First-principles data

According to r2SCAN+rVV10, SrInI3 (Cmcm) has a distance to the convex hull of 24 meV/atom, a cohesive energy of the solid of 3.14 eV atom⁻¹, a theoretical density of 4.62 g/cm³ and a formation energy with SOC of -1.333 eV atom⁻¹. At the r2SCAN, from the Fermi surface level, 1T-iridium ditelluride shows a mean intraband plasma frequency at the r2SCAN level of 5.06 eV. Measurements on it find a plasma energy of 4.84 eV (roughly, in the basal plane, at 300 K, by optical reflectance, on a single crystal). According to r²SCAN, Ba2Pd4Ga3Sn (P-4m2, no. 115) has a calculated band-gap energy (incl. SOC) of 0.00 eV. According to r²SCAN, CaIr2Ge2 (P4/nmm, no. 129) has a plasma frequency of 4.02 eV, an RMS Fermi velocity of 5.30 ×10⁵ m/s, a product of resistivity and mean free path of 17.3 ×10⁻¹⁶ Ω m², a minimum plasma energy ħω_p of 2.10 eV, a maximum plasma frequency of 4.70 eV and a ρ × λ (best axis) of 12.9 ×10⁻¹⁶ Ω m².